crystal  space group  system  method  remark  result  lab value
UNi2B2C  I4/mmm, no. 139  -  r2SCAN meta-GGA  -  largest local spin moment inside an integration sphere 1.63 μ_B  -
V2Mn3Ga3  Immm, no. 71  -  r2SCAN meta-GGA  -  computed E_gap 0.00 eV  -
Zn7Cu  Fmmm  -  HSE06 hybrid DFT  without LO-TO splitting  highest Γ-point phonon frequency 198 cm-1  -
Ba2MgSn6  P-3m1, no. 164  -  r2SCAN meta-GGA  -  small-sphere absorption in water over the 400–700 nm range 12 μm²/μm³; small-sphere absorption in water over the 700–1350 nm range 4.1 μm²/μm³  -
RbNa2InF6  R3, no. 146  -  r2SCAN meta-GGA  -  m_e* 0.63 m0  -
Co4B6O13  I-43m, no. 217  absolute temperature 300 K  r2SCAN+U  -  isotopically pure κ_ph 38 W m⁻¹ K⁻¹; isochoric heat capacity Cv 2.53 MJ/(m³ K); cubic anharmonicity of the forces at classical thermal amplitudes as a percentage of the harmonic term 11  -
SrIr2In9  P6/mmm  -  r2SCAN meta-GGA  -  DOS at the Fermi level 0.18 per eV per atom  -
Ir2Si(001)/Sb2TeSe2(0001)  -  -  r2SCAN+rVV10  -  shortest nearest-neighbor distance across the interface 2.56 Å  -
MgCdZn2S4  I-42m, no. 121  under uniaxial strain of +1.5% in the [110] direction  HSE06 hybrid DFT  -  computed direct band gap 3.183 eV  -
WTeO6  R-3, no. 148  -  SCAN  -  median photon energy hν for optical transitions 5.561 eV  -
ScAlCO  P63mc, no. 186  antisite carbon on the oxygen sublattice  r2SCAN with HSE06 band edges  further charges may be stable  emission FWHM at room temperature for electron capture in charge state -1 0.42 eV  -
SrP6  Fddd, no. 70  under 2 GPa pressure  r2SCAN meta-GGA  -  atomic volume 20.0 Å3/atom  -
Zr3GeO8(001) deposited on MnS(100)  -  -  r2SCAN+rVV10 with HSE06 band edges  -  E_v(Zr3GeO8) - E_v(MnS) -3.12 eV; E_c(Zr3GeO8) - E_c(MnS) -0.23 eV  -
LaAu4Sn6  I-42m  -  r2SCAN meta-GGA  -  La 5d PDOS at E_F (states/eV/La atom) 0.70; La 4f PDOS at E_F (states/eV/La atom) 0.14; Au 5d PDOS at E_F (states/eV/Au atom) 0.082; Sn 5s PDOS at E_F (states/eV/Sn atom) 0.077; Sn 5p PDOS at E_F (states/eV/Sn atom) 0.50  -
Na2Re3S6  C2/c  -  r2SCAN shifted to the HSE06 gap  -  refractive index at 589 nm for light polarized at 14° to a 3.11; n_b(589 nm) 3.18; index of refraction at 589 nm for light polarized 11° from the c-axis 3.18  -
CaTi2C14S4  P-1, no. 2  double counting: fixed, bands: pbesol, kelvin: 600  PBEsol+DMFT at 600 K with a fixed double counting  -  magnetic-ion character at the poorer band edge in DMFT, set to 0 if gapless or if a wide band determines the gap 0.00 %  -
alpha-lithium orthoborate  -  -  r2SCAN meta-GGA  -  d_NN(B–O) 1.37 Å; d_NN(Li–O) 1.93 Å  -
indium vanadate (InVO4)  Cmcm, no. 63  +1.6% axial strain along [100] at fixed cross-section  GGA-PBEsol  -  softest optical mode frequency at q = 0 (negative if unstable) 102.0 cm-1; direction-averaged optical dielectric constant 4.164; static refractive index n(0) averaged over directions 2.041  -
ScPd2Ge  Cmcm  -  r2SCAN meta-GGA  -  DOS at the Fermi level 0.39 per eV per atom  -
Na2TlSb  Fm-3m, no. 225  -  r2SCAN+rVV10  -  E_above_hull 10 meV per atom; atomization energy per atom 2.26 eV per atom; D_calc 5.89 g/cm3; formation energy per atom including spin-orbit coupling -0.396 eV per atom  -
praseodymium oxytelluride (Pr2O2Te)  I4/mmm, no. 139  vacancy on the oxygen sublattice, Δμ at the growth limit of lowest defect ΔH_f  r2SCAN with HSE06 band edges  further charges may be stable  charge-state +2 formation energy (E_F at the VB maximum) -2.20 eV; charge-state +1 formation energy (E_F at the VB maximum) -1.46 eV; charge-state 0 formation energy (E_F at the VB maximum) 0.26 eV  -
CaCuP  P63/mmc, no. 194  -  r2SCAN meta-GGA  -  V_zz at the Ca nucleus -0.62 ×10²¹ V/m²; asymmetry parameter η of the Ca EFG tensor 0.00; magnitude of the Ca quadrupole coupling constant 0.615 MHz; highest pure quadrupole resonance frequency of calcium 0.132 MHz; V_zz at the Cu nucleus 11.8 ×10²¹ V/m²; asymmetry parameter η of the Cu EFG tensor 0.00  -
ErAuAg4  F-43m, no. 216  -  GGA-PBEsol  not the ground state  enthalpy of formation -0.23 eV per atom  -
KInPuCl5  P-1, no. 2  -  r2SCAN+rVV10  -  computed E_g (direct) 1.01 eV; computed E_g^SOC 0.86 eV  -
Ni3Si(110)/B6As(10-11)  -  -  r2SCAN+rVV10  this method failed a lab check: work of separation  work of separation 3.65 J m⁻²  -
Sb2Se3  R-3c  -  WC  doubtful: it includes the strain energy of another functional's geometry  enthalpy of formation -0.15 eV per atom  Sb2Se3 (phase not stated): formation enthalpy = -133 kJ/mol (298.15 K, derived from enthalpy of mixing at 935 K, liquid mixing calorimetry)
C16H18O8Zn  C2, no. 5  -  r2SCAN+rVV10  -  hole effective mass along the b axis 2.5 m0; effective mass of holes in the a direction 17 m0  -
CaMnSe2  R-3m, no. 166  absolute temperature 600 K  r2SCAN meta-GGA  -  median mean free path of heat-carrying phonons 3.0 nm; thermal-conductivity-weighted median phonon group velocity 2.2 km/s; median heat-carrier lifetime 1.4 ps  -
monoclinic RbCN  -  -  DFT-LDA  doubtful: it includes the strain energy of another functional's geometry  enthalpy of formation -0.24 eV per atom  RbCN (Fm-3m): formation enthalpy = -117 kJ/mol, or -0.404 eV/atom (298.15 K)
Ca4LaTe5  I4/mmm, no. 139  -  r2SCAN+rVV10  -  optical reflectivity R at 450 nm 25 %; optical reflectivity R at 550 nm 19 %; optical reflectivity R at 633 nm 16 %; optical reflectivity R at 650 nm 15 %  -
Ge(PO4)F  Pnma  -  r2SCAN meta-GGA  -  per-atom electron population of the occupied O(2p) states 5.0; mean energy of the filled oxygen 2p states measured from the valence band edge -2.93 eV; per-atom electron population of the occupied F(2p) states 5.6; mean energy of the filled fluorine 2p states measured from the valence band edge -4.26 eV  -
wolframite InTaO4  P2/c  +0.5% biaxial strain in the (001) plane  r2SCAN meta-GGA  without LO-TO splitting  highest Γ-point phonon frequency 814 cm-1  unstrained InTaO4 (P2/c): highest zone-centre phonon = 829 cm⁻¹ (powder, Raman scattering)